Simulation summary

Within DFT-r2SCAN, CdHgSe2 (I-42d) is found to have a V/N of 29.2 A^3/atom.

kotulskite (PdTe) (uniaxially strained by +1.2% along [1-100]) was studied in DFT (LDA), where its V/N equals 20.5 A^3/atom. Measurements on unstrained PdTe (P63/mmc) find a volume of 21.17 Å³/atom (diffraction).